First-principles data

villiaumite (NaF) by PET-OMAD-S+D3(BJ) (machine-learned potential) → average volume per atom 12 Å3/atom; vs measured: volume 12.44 Å³/atom (303 K, diffraction)
Au4Mg5Sc (R-3m) by r²SCAN → average volume per atom 19 Å3/atom
hcp Ag (P6_3/mmc), biaxially strained by +0.5% in the (0001) plane by GGA-PBEsol → average volume per atom 17 Å3/atom; vs measured: unstrained Ag (P63/mmc): volume 17.81 Å³/atom (diffraction)
AgCuPt2 (P4/mmm) by GGA-PBEsol → average volume per atom 15 Å3/atom
ScAlN2 (R3m) by GGA-PBEsol → average volume per atom 12 Å3/atom
NaPF6 (Fm-3m), biaxially strained by +4.5% in the (001) plane by CHGNet 0.3.0 (machine-learned potential) → average volume per atom 17 Å3/atom; vs measured: unstrained NaPF6 (Fm-3m): volume 13.79 Å³/atom (diffraction)
tetragonal BaFe2As2 (I4/mmm) by SevenNet-l3i5 (machine-learned potential) → average volume per atom 20 Å3/atom; vs measured: volume 20.43 Å³/atom (293 K, diffraction)
CuThSi (P6_3/mmc) by r²SCAN → average volume per atom 20 Å3/atom
W3V2Si3C (P6_3/mcm) by GGA-PBE → average volume per atom 13 Å3/atom
cristobalite-type BPO4 (I-4) by r2SCAN+rVV10 → average volume per atom 10 Å3/atom; vs measured: volume 10.38 Å³/atom (diffraction)
Ga3P2N (P3m1) by PET-OMAD-S (machine-learned potential) → average volume per atom 17 Å3/atom
MnCeGe (P4/nmm) by r²SCAN → average volume per atom 22 Å3/atom